Calculated properties

| crystal | space group | case | functional | remark | result | measured |
|---|---|---|---|---|---|---|
| ThSb2 (thorium diantimonide) | P4/nmm, No. 129 | - | r²SCAN+rVV10 | - | average Bader volume of Th 23.7 Å^3; average Bader volume of Sb 32.3 Å^3 | - |
| In7 Sr11 | Fm-3m, No. 225 | - | r²SCAN | - | mean onsite force constant of the strontium atoms 37 N/m; mean onsite force constant of the indium atoms 50 N/m | - |
| Co2 Na4 O5 Rb2 | P4_2/mnm, No. 136 | - | r²SCAN+U | - | mean onsite force constant of the rubidium atoms 43 N/m; mean onsite force constant of the sodium atoms 57 N/m; mean onsite force constant of the cobalt atoms 236 N/m; mean onsite force constant of the oxygen atoms 142 N/m | - |
| Ba2 Ca1 S6 Sr3 | C2/m, No. 12 | - | r²SCAN+rVV10 shifted to the HSE06 gap | - | refractive index in the long-wavelength limit 2.10; ion-clamped dielectric constant 4.40; real refractive index (589 nm) 2.18; optical anisotropy Δn in the long-wavelength limit 0.001; Δn(589 nm) 0.002; reciprocal dispersive power 17 | - |
| Cd1 Mg2 O3 | Cc, No. 9 | - | r²SCAN | - | Bader partial charge averaged over Mg sites 1.73 e; Bader partial charge averaged over Cd sites 1.15 e; Bader partial charge averaged over O sites -1.54 e | - |
| NaMnCl3 (sodium manganese trichloride) | R-3, No. 148 | - | GGA-PBEsol | doubtful | average electron effective mass 4.71 m_0 | - |
| Pb2ZrTiO6 (lead zirconate titanate 50/50) | P4mm, No. 99 | - | r²SCAN | - | ion-clamped dielectric constant 5.78; ε_ionic 109; refractive index 2.40; n_max − n_min 0.067; below-gap reflectance 0.170; electronic contribution to the polarizability 20.2 Å³ per formula unit | PbZr0.5Ti0.5O3 (alloy, P4mm): refractive index = 2.54 (film, ellipsometry at 633 nm); PbZr0.5Ti0.5O3 (perovskite, P4mm): electronic permittivity = 5.64 (film, spectroscopic ellipsometry) |
| As2 Nb1 Ni4 | P4_2/mnm, No. 136 | - | r²SCAN | - | colour parameter L* 76; color coordinate a* 0.00; CIELAB b* (+ yellow, − blue) 3; chroma C* 3 | - |
| Pd14PtZn | Amm2 | - | r²SCAN | - | net spin moment 0.31 μB per atom | - |
| Ba1 Se2 Sr1 Te2 Ti1 | P2_1, No. 4 | - | GGA-PBEsol | - | maximum zone-centre vibrational frequency of the computational cell 362.9 cm⁻¹ | - |
| Mg4 O5 Zn1 | C2/m, No. 12 | interstitial H | HSE | - | ε(-/+) − Ev 4.33 eV; Ec − ε(-/+) 1.07 eV | - |
| B3 C9 Li4 | Amm2, No. 38 | - | r²SCAN | - | net spin moment 0.00 μB per atom | - |